| Formula | Symmetry | Method | Remark | Result | experiment |
|---|---|---|---|---|---|
| rhombohedral BaTiO₃ (112̄0)/Bi₂Te₃ (0001) | - | r2SCAN+rVV10 | - | work per unit area to separate the interface into two free surfaces 0.33 J/m2; minimum atom–atom distance between film and substrate 3.20 Å; interface dipole -0.10 eV | - |
| Sr3HfV2O9 | C2 | r2SCAN+U | - | mean atomic spin moment of vanadium including its induced spin density 1 Bohr magnetons | - |
| S₂Se₆VW₃ | P6̄m2, No. 187 | v2-sregTM | - | DOS near EF (about ±0.4 eV) 0.095 states/eV per atom; spin polarization near the Fermi level -24.41 %; largest single-site spin moment (m_max) 0.941 Bohr magnetons | - |
| Ga₂Pd₉V | P4/mmm, No. 123 | r²SCAN | - | modulus of rigidity 59.5 GPa; modulus of elasticity 160 GPa; Poisson's ratio 0.35; ρ_calc 10.9 g/cm^3; bulk modulus 176 GPa; universal anisotropy index A^U 1.3 | - |
| C₁₂H₉BrCl₂N₂O₄ | P1̄, No. 2 | r2SCAN+rVV10 | - | nitrogen 2p occupation number per atom 3.3; DOS-weighted average of E − E_VBM over occupied N 2p states -6.17 eV; bromine 4p occupation number per atom 5.0; DOS-weighted average of E − E_VBM over occupied Br 4p states -2.81 eV; chlorine 3p occupation number per atom 5.0; DOS-weighted average of E − E_VBM over occupied Cl 3p states -3.82 eV | - |
| LaTi4S8 | R-3m | r²SCAN | - | stiffness coefficient c11 136 GPa; stiffness coefficient c12 28.3 GPa; stiffness coefficient c13 31.1 GPa; stiffness coefficient c33 88.6 GPa; stiffness coefficient c44 29.9 GPa; stiffness coefficient c14 -12.8 GPa | - |
| tin selenide (SnSe) | I4mm, No. 107 | r2SCAN+rVV10 | - | calculated VBM–CBM gap 0.23 eV | SnSe (Pnma): band gap 0.88 eV (polycrystal, 95% dense, UV-Vis-NIR reflectance) |
| Im-3m Nb(110) on Pnma InSbS3(001) | - | r2SCAN+rVV10 | this method failed a lab check: work of separation | work per unit area to separate the interface into two free surfaces 2.98 J/m2 | - |